Calculated properties

Compound; Space group; Case; Method; Remark; Result; lab value
CrRu5; No. 8; -; PBEsol; without LO-TO splitting; highest zone-center phonon frequency 289 cm⁻¹; -
LiHgInBr4; No. 12; -; r²SCAN+rVV10; -; "nearest neighbours (In–Br) 2.52 Å; nearest neighbours (Li–Br) 2.52 Å; nearest neighbours (Hg–Br) 3.51 Å"; -
CrNb14O15(001); No. 47; -; RPBE; -; adsorption energy of N by RPBE -1.32 eV; -
KNaSnS3; Cmcm; -; r²SCAN+rVV10; -; "quadrupole coupling size (Na) 1.94 MHz; highest NQR line (Na) 0.997 MHz; field gradient Vzz (Sn) -19.6 ×10²¹ V/m²; field gradient's asymmetry (Sn) 0.42"; -
Ni2O3; No. 148; -; r²SCAN+U; -; "density 6.04 g/cm³; energy above competing phases 41 meV/atom"; Ni2O3 (phase not stated): density = 4.8 g/cm³
C12H4N2S2; P-1; -; r²SCAN + SOC; -; "valence spin splitting 0.00 meV; valence spin splitting coefficient α 0.00 eV Å; conduction spin splitting 0.00 meV; conduction spin splitting coefficient α 0.00 eV Å"; -
laurionite-type Pb(OH)I; -; mobile holes (h⁺); r²SCAN + SOC; -; "Seebeck coefficient at 900 K (doping 1e+18 per cm³) 788 μV/K; Seebeck coefficient at 900 K (doping 1e+19 per cm³) 590 μV/K; Seebeck coefficient at 900 K (doping 1e+20 per cm³) 393 μV/K; Seebeck coefficient at 900 K (doping 1e+21 per cm³) 208 μV/K"; -
NiAu7Zn4; P-1; -; r²SCAN; -; "states at the Fermi level per eV per atom of its element (Ni 3d) 0.70; states at the Fermi level per eV per atom of its element (Au 5d) 0.068; states at the Fermi level per eV per atom of its element (Zn 3d) 0.005"; -
YSc2InN4; No. 47; -; PBEsol; -; elastic Debye temperature 640.7 K; -
Zr2Pd2Zn; No. 127; -; r²SCAN; -; "wavelength (dip in reflectance) 620 nm; reflectance (dip in reflectance) 49 %"; -
Ba2Sr2P2O; No. 139; +2% equibiaxial strain in (001); SevenNet-0+D3(BJ) (machine-learned potential); -; lowest optical phonon at the zone centre (negative if imaginary) 45.62 cm⁻¹; -
LiTlFeBr4; No. 82; -; r²SCAN+U+rVV10; -; net magnetic moment 0.00 μB per atom; -
P-1 HfZrO4(001) [baddeleyite (001)] on Fm-3m BaTe(100); -; -; r²SCAN+rVV10; -; "work of separation 0.94 J/m²; shortest distance across 2.70 Å; interface dipole 0.99 eV"; -
Ti6Sb2N; No. 164; -; r²SCAN; -; "field gradient Vzz (Ti) -5.15 ×10²¹ V/m²; field gradient's asymmetry (Ti) 0.91; quadrupole coupling size (Ti) 30.7 MHz; highest NQR line (Ti) 6.00 MHz; field gradient Vzz (Sb) 0.61 ×10²¹ V/m²; field gradient's asymmetry (Sb) 0.00"; -
scheelite-type EuVO4; -; -; r²SCAN and HSE06; -; "strongest infrared line 714 cm-1; strongest infrared line's intensity 4800 km/mol; total infrared intensity 8150 km/mol; highest polar longitudinal frequency 953 cm-1"; -
Tl3SbS3; R3m; -; r²SCAN; -; "powder d 14.6 pm/V; largest d with pump and harmonic polarised alike 29.8 pm/V; Miller ratio 0.028 pm/V"; -
beta-Si3N4; -; complex formed by a germanium atom occupying a silicon lattice site and an oxygen interstitial defect; HSE06; shallow levels aren't counted; highest stable charge 0 e; -
Ti5SnSb2; No. 140; -; r²SCAN; -; formation energy -0.52 eV per atom; -
CsAuS; No. 63; -; r²SCAN+rVV10; -; "vibrational free energy (50 K) 21 meV/atom; vibrational free energy (100 K) 11 meV/atom; vibrational free energy (200 K) -21 meV/atom; vibrational free energy (298 K) -65 meV/atom; vibrational free energy (600 K) -243 meV/atom; vibrational free energy (1000 K) -538 meV/atom"; -
LaMg2CrN4; No. 31; -; r²SCAN; -; "electron mass (along b) 1.2 m_e; electron mass (along c) 2.1 m_e; electron mass (along a) 39 m_e"; -
Rb2Na(10-10); No. 194; different surface termination; r²SCAN+rVV10; -; surface energy 0.09 J/m²; -
SrGaF5; No. 15; -; r²SCAN; -; "bulk over shear modulus 2.67; longitudinal sound speed 5.23 km/s; transverse sound speed 2.62 km/s; mean sound speed 2.93 km/s; Debye temperature 350 K; minimum lattice thermal conductivity 0.94 W/(m K)"; -
MnCr2O4; No. 62; -; HSE06; -; computed band gap 4.39 eV; MnCr2O4 (Fd-3m): band gap = 2.5 eV (single crystal, 10 K, optical conductivity onset from reflectivity)
Ag5Au12Al2; No. 71; -; r²SCAN; -; "mean Bader basin volume (Ag) 15.6 Å³; mean Bader basin volume (Au) 20.1 Å³; mean Bader basin volume (Al) 6.3 Å³"; -